DFT results

According to DFT-r2SCAN, GeO6SrTe (space group P312, no. 149) has a volume per atom of 13.5 Å3/atom. When it is measured, the volume is 13.34 Å³/atom (diffraction). At the DFT-r2SCAN level, LuMgTl (space group P-62m, no. 189) shows a volume per atom of 24.1 Å3/atom. According to DFT-r2SCAN, niobium carbide (space group Cmcm, no. 63) has a volume per atom of 12.4 Å3/atom. Experimentally, NbC (Fm-3m) has a volume of 11.16 Å³/atom (diffraction). At the DFT-r2SCAN level, rhenium pentafluoride (space group I4/m, no. 87) shows a crystallographic density D_x of 5.57 g/cm³, an energy relative to competing phases of 2 meV/atom and an atomization energy per atom of 4.28 eV atom⁻¹.